Computed values

According to r2SCAN with independent particles and HSE06's gap, where absorption reaches 1 per μm, YInSiO4 (Pnma) has a photon energy at which absorption reaches 1 per μm of 2.21 eV.

According to DFT-r2SCAN, Sr2RuCuN (P4/mmm) has a states at the Fermi level per eV per atom of its element (Sr 4d) of 0.34, a states at the Fermi level per eV per atom of its element (Ru 4d) of 0.58, a states at the Fermi level per eV per atom of its element (Cu 3d) of 0.031 and a states at the Fermi level per eV per atom of its element (N 2p) of 0.17.

According to r2SCAN+rVV10 with HSE06 band edges, a ZrSe2 (0001)/HfSiO4 (100) stack has a valence offset (film less substrate) of 3.13 eV and a conduction offset (film less substrate) of -3.32 eV.

According to DFT-r2SCAN, CdCrO4 (#12) has an electron density of states mass of 3.7 m_e, an effective density of conduction states at 300 K of 1.8e+20 per cm³, a distance to the next conduction band of 0.13 eV, a hole mass of 4.5 m_e, a hole density of states mass of 4.5 m_e and an effective density of valence states at 300 K of 2.4e+20 per cm³.

At the r2SCAN with spin–orbit coupling level, n-type conduction in AgScCr2O8 (#119) (remark: The undoped crystal's own electrons and holes change the coefficient by 10 μV/K or more up to 10¹⁹ per cm³ at 900 K, and the second set's often at heavier doping and lower temperature too. Those values hang on the gap, and on giving electrons and holes the same relaxation time. r2SCAN usually makes a gap too narrow. HSE06 gives these bands a gap of 1.73 eV) shows a Seebeck coefficient at 600 K (doping 1e+18 per cm³) of -624 μV/K, a Seebeck coefficient at 600 K (doping 1e+19 per cm³) of -435 μV/K, a Seebeck coefficient at 600 K (doping 1e+20 per cm³) of -244 μV/K and a Seebeck coefficient at 600 K (doping 1e+21 per cm³) of -96 μV/K.

According to r2SCAN with HSE06 band edges, Au_Sn in rutile SnO2 (#136) (remark: further charges may be stable) has a unpaired electrons (charge +1) of 0.00 and a unpaired electrons (charge 0) of 1.

At the r2SCAN and r2SCAN+rVV10 level, Cu3TaTe3S (R3m) (remark: signs depend on the cell's orientation) shows a Pockels coefficient (r22) of -1.58 pm/V, a Pockels coefficient (r33) of 0.42 pm/V, a Pockels coefficient (r51) of -0.23 pm/V and a Pockels coefficient (r13) of 0.12 pm/V.

According to DFT-r2SCAN, ScAu3 (#59) has a plasma energy of 4.8 eV, a root mean square Fermi speed of 0.66 ×10⁶ m/s, a states of both spins at Fermi level of 0.37 per eV per atom, an electron phonon coupling lambda of 0.29, a transport electron phonon coupling of 0.29 and a phonon energy below which half of the transport coupling lies of 8.8 meV.

At the r2SCAN+rVV10 level, Na2U3Se8 (#12) shows an other spins edge below the valence band top of 0.80 eV and an other spins edge above the conduction band bottom of 0.34 eV.

According to r2SCAN+rVV10 and r2SCAN, BaAg2SnSe4 (#23) has a largest shear thickness coupling k2 of 0.9 %, a largest clamped film e31f of 0.17 C/m² and a largest harvesting figure of 0.3 GPa.

According to r2SCAN shifted to the HSE06 gap, RaPa(PO4)2 (C2/c) has a refractive index at 589 nm (nearly perpendicular to the bc plane) of 1.74, a refractive index at 589 nm (at 6° from c) of 1.76 and a refractive index at 589 nm (along b) of 1.77.

At the DFT-r2SCAN level, Pd12SnSb3 (#123) shows a states at the Fermi level of 0.64 per eV per atom.

According to DFT-r2SCAN, Ag7Al2 (#164) has an electrons per atom (filled shells, Ag 4d) of 9.8, a band centre from the Fermi level (filled shells, Ag 4d) of -5.19 eV, an electrons per atom (filled shells, Al 3p) of 2.7 and a band centre from the Fermi level (filled shells, Al 3p) of -3.31 eV.

At the DFT-r2SCAN level, Co2AgSn4 (#166) shows a formation energy of 0.09 eV/atom.

According to DFT-r2SCAN, MgRh6As4 (#187) has a superconducting gap of 0.11 meV, a London penetration depth of 88 nm, a coherence length of 440 nm, a Sommerfeld coefficient with phonon enhancement of 15 mJ/(K² mol of formula units), a states of both spins at Fermi level of 0.40 per eV per atom and a plasma energy of 2.7 eV.

At the DFT-r2SCAN level, the (001) facet of chalcopyrite TlCuS2 (terminated by 2 S, with TlCu beneath) shows a work function of 5.53 eV.

According to DFT-r2SCAN, B20 RuGe (P213) (-0.5% uniaxial strain along [110]) has a lowest optical phonon at the zone centre (negative if imaginary) of 120.2 cm⁻¹.

At the r2SCAN+D4 level, Sb2Si2Te5 (#164) shows a shear modulus of 25 GPa and a Young's modulus of 60 GPa.

At the DFT-PBEsol level, the (110) facet of ordered Zr0.5Ti0.5O2 (#109) (film 9.4 angstroms in thickness) shows a surface ionization energy of 7.46 eV.

At the DFT-r2SCAN level, Mg4Sc3Si8O24 (#3) shows a density of 3.13 g/cm³.

At the DFT-r2SCAN level, Zr4Ru3Cu (#47) shows a bulk modulus of 173 GPa.

According to r2SCAN with spin–orbit coupling, MnGeO3 (#51) has an orbital moments (spins along a, Mn) of -0.003 μB and an orbital moments (spins along c, Mn) of -0.002 μB.

In the lab, CaTiO3 (orthorhombic perovskite, Pnma) shows a bulk modulus of 170.9 GPa (single crystal, single-crystal XRD equation of state). At the r2SCAN+U level, CaTiO3 (#148) shows a bulk modulus of 151 GPa.

According to DFT-HSE06, ordered Mg0.75Zn0.25Te (#215) has a net magnetic moment of 0.00 μB/atom.

At the r2SCAN+rVV10 level, Na2S3 (C2/c) (gap: HSE06, wavelength: 589, thickness: 500) shows a calculated Kane energy of the transition across the least direct gap of 0.00 eV.

At the r2SCAN+rVV10 shifted to the HSE06 gap level, CaLaAgTe2Se (#63) shows a calculated onset above band gap of 0.53 eV, an onset of direct absorption at 10 per μm of 2.64 eV, a direct absorption at 589 nm of 2.4 per μm and an efficiency of an ideal solar cell 0.5 μm thick by direct absorption of 16.6 %.

At the SevenNet-l3i5 (machine-learned potential) level, Sc6Ru3Ir2 (Immm) shows a formation energy of -0.70 eV/atom.

According to r2SCAN with spin–orbit coupling, holes in GaTaO4 (Cmmm) has a highest power factor over relaxation time (300 K) of 5.4 ×10¹⁰ W/(m K² s), a highest power factor over relaxation time (600 K) of 16 ×10¹⁰ W/(m K² s) and a highest power factor over relaxation time (900 K) of 33 ×10¹⁰ W/(m K² s).

According to GFN1-xTB (tight binding), ordered Ga0.25Al0.75As0.25P0.5Sb0.25 (#8) has a longitudinal speed of sound in a polycrystal of 5.348 km/s, a transverse speed of sound in a polycrystal of 2.784 km/s and an elastic Debye temperature of 327.7 K.

At the DFT-HSE06 level, Ga4GeSb2Se (#82) shows a calculated least direct gap of 0.82 eV and a calculated band gap with spin-orbit coupling of 0.65 eV.

According to r2SCAN with HSE06's shift, amorphous Ge26Se39S35 (remark: a learned potential made the glass) has a refractive index at 1550 nm of 2.253.

At the DFT-HSE06 level, MnTa4Se8 (P63/mmc) shows a calculated band gap of 0.00 eV.